Calculated properties

When CsReO4 (Pnma) is measured, the formation enthalpy is -1.859 eV/atom (298 K).
Q: What does optB86b-vdW give for alpha-cesium perrhenate?
A: The enthalpy of formation is -2.02 eV/atom.

Q: What does r²SCAN give for PdPbF8 [P-1, triclinic]?
A: The enthalpy of formation is -1.70 eV/atom.

Task: estimate the r²SCAN result for WZrN [P3m1, trigonal].
Answer: enthalpy of formation -0.69 eV/atom

Q: What does r²SCAN give for TiZnBa3N4 [P4/nmm, tetragonal]?
A: The enthalpy of formation is -1.01 eV/atom.

Task: estimate the optB88-vdW result for NiPtCu2 [I4/mmm].
Answer: enthalpy of formation -0.05 eV/atom

Measurements on LaCu5 (P6/mmm) find a formation enthalpy of -75.7 kJ/mol (298 K).
Task: estimate the LDA+SOC result for CaCu5-type LaCu5 [P6/mmm] (remark: doubtful: it includes the strain energy of another functional's geometry).
Answer: enthalpy of formation -0.12 eV/atom

Q: What does GGA-PBE give for YNi2B2C [I4/mmm] (remark: doubtful: it includes the strain energy of another functional's geometry)?
A: The enthalpy of formation is -0.53 eV/atom.

Q: What does r²SCAN give for ZnBaLi7 [P4/mmm, tetragonal]?
A: The enthalpy of formation is -0.01 eV/atom.

Q: What does PBE0 give for ZrPb3F10 [Cmcm, orthorhombic]?
A: The enthalpy of formation is -2.98 eV/atom.

Task: estimate the r²SCAN result for MoTiHg3O2F8 [P-1, triclinic].
Answer: enthalpy of formation -2.42 eV/atom

Task: estimate the r2SCANh result for TiLi2TeO6 [R3, rhombohedral].
Answer: enthalpy of formation -2.19 eV/atom

When Zr2Si (I4/mcm) is measured, the formation enthalpy is -50 kcal/mol (CuAl2 type, 298 K).
Task: estimate the LDA+SOC result for dizirconium silicide [I4/mcm, tetragonal] (remark: doubtful: it includes the strain energy of another functional's geometry).
Answer: enthalpy of formation -0.84 eV/atom

Q: What does r2SCAN+rVV10 give for KAg2BS3 [Cmc21]?
A: The enthalpy of formation is -0.60 eV/atom.

Q: What does GGA-PBE give for CuNiCoMo [I-4m2, tetragonal] (remark: doubtful: it includes the strain energy of another functional's geometry)?
A: The enthalpy of formation is 0.12 eV/atom.

Task: estimate the r²SCAN result for PtYSi [I41md, tetragonal].
Answer: enthalpy of formation -1.28 eV/atom

Q: What does HSE06 give for Al2BaSe2S2 [Cccm, orthorhombic]?
A: The enthalpy of formation is -1.58 eV/atom.

Task: estimate the r2SCAN+rVV10 result for WNb2SrSe6 [P-62m, hexagonal].
Answer: enthalpy of formation -1.17 eV/atom

In the lab, Zn5La (P6/mmm) shows a formation enthalpy of -188.4 kJ/mol (powder, 298 K, solution calorimetry in liquid tin).
Q: What does GGA-PBE give for Zn5La [P6/mmm, hexagonal]?
A: The enthalpy of formation is -0.32 eV/atom.

Q: What does r²SCAN give for NbScH4 [P4/mmm, tetragonal]?
A: The enthalpy of formation is -0.51 eV/atom.

Q: What does GGA-PBEsol give for Hf2PbBaO6 [P4/mmm, tetragonal]?
A: The enthalpy of formation is -2.96 eV/atom.

Experimentally, Mn2O3 (bixbyite, Ia-3) has a formation enthalpy of -959 kJ/mol, or -1.988 eV/atom (298 K).
Q: What does r²SCAN give for manganese(III) oxide [R-3, rhombohedral]?
A: The enthalpy of formation is -2.07 eV/atom.

Task: estimate the r²SCAN result for ZnMn2As2 [Cm, monoclinic].
Answer: enthalpy of formation -0.34 eV/atom

Task: estimate the r2SCAN+rVV10 result for PdLiKSb2 [Cmcm, orthorhombic].
Answer: enthalpy of formation -0.54 eV/atom

Task: estimate the r²SCAN result for InPb3S3Br [P3m1, trigonal].
Answer: enthalpy of formation -0.67 eV/atom